compound & space group & system & method & remark & result & experiment \\
\hline
CoNbCl6 & R-3 & - & r2SCAN+U & - & mass per unit volume 3.33 g/cm3 & - \\
In2PSb & P-4m2 & - & DFT-LDA & without LO-TO splitting & highest phonon wavenumber at q = 0 (without LO–TO splitting) 288 cm^-1 & - \\
Sb5ScU3 & P63/mcm, No. 193 & - & r2SCAN+rVV10 & the magnetic order is undecided & net magnetic moment μ 0.85 μB/atom & - \\
Cs2HfSSe2 & Cmcm, No. 63 & - & HSE06 hybrid DFT & - & calculated direct gap Eg^dir 2.45 eV & - \\
Bi2Ir & P-31m, No. 162 & - & r2SCAN meta-GGA & - & shear modulus 26 GPa; Young's modulus (Y) 72 GPa & - \\
Ag3F6V & C2/m, No. 12 & - & r2SCAN+U & the magnetic order is undecided & maximum local magnetic moment 1.54 μB; spontaneous magnetization 0.16 T; E(lowest non-FM order) − E(FM) 0.0 meV per magnetic atom & - \\
Cl2Fe & C2/m, No. 12 & - & r2SCAN+U+rVV10 & - & volume per atom 21.6 Å3/atom & Cl2Fe (R-3m): volume = 21.91 Å³/atom (diffraction) \\
anti-CdI2-type Ag2F & - & - & GGA-PBEsol & - & basal-plane resistivity due to electron-phonon scattering at 300 K 10.17 μΩ·cm; ρph(300 K) along c 54.99 μΩ·cm; electron-phonon coupling constant λ 0.270; 300 K electron mean free path 16.86 nm & resistivity = 90.9 μΩ cm (in the basal plane, 295 K, conductivity, along metallic layers) \\
NbCo2Cu & P4/mmm & - & GGA-PBEsol & - & bulk modulus B 221 GPa & - \\
MAX-phase CGaMo2 & - & neutral Vac_Ga defect, 32-atom cell, μi = μi(pure element) & DFT-LDA & doubtful: it includes the strain energy of another functional's geometry & energy of formation 2.43 eV & - \\
CaB2 & P6/mmm & - & r2SCAN meta-GGA & - & transparency bandwidth above the lowest plasmon energy 0.00 eV; width of the energy window where the principal components of Re ε differ in sign 0.61 eV; chroma C* 19; color coordinate L* 64; a* value 7; CIELAB yellow-blue coordinate b* -18 & - \\
BiKTe & P4/nmm, No. 129 & - & r2SCAN+rVV10 & - & ΔEf -0.48 eV/atom & - \\
IrNiRu & Imm2, No. 44 & - & r2SCAN meta-GGA & - & ΔEf -0.01 eV/atom & - \\
AlBGaN3 & P3m1, No. 156 & 6 GPa & GGA-PBE & - & electron effective mass 0.39 m_0 & - \\
AsCaLi & Pnma, No. 62 & - & r2SCAN meta-GGA & - & shear modulus 37 GPa; Young's modulus (Y) 87 GPa & - \\
antifluorite Li2Se & Fm-3m & - & GW (G0W0@LDA) & - & calculated Eg 4.40 eV & - \\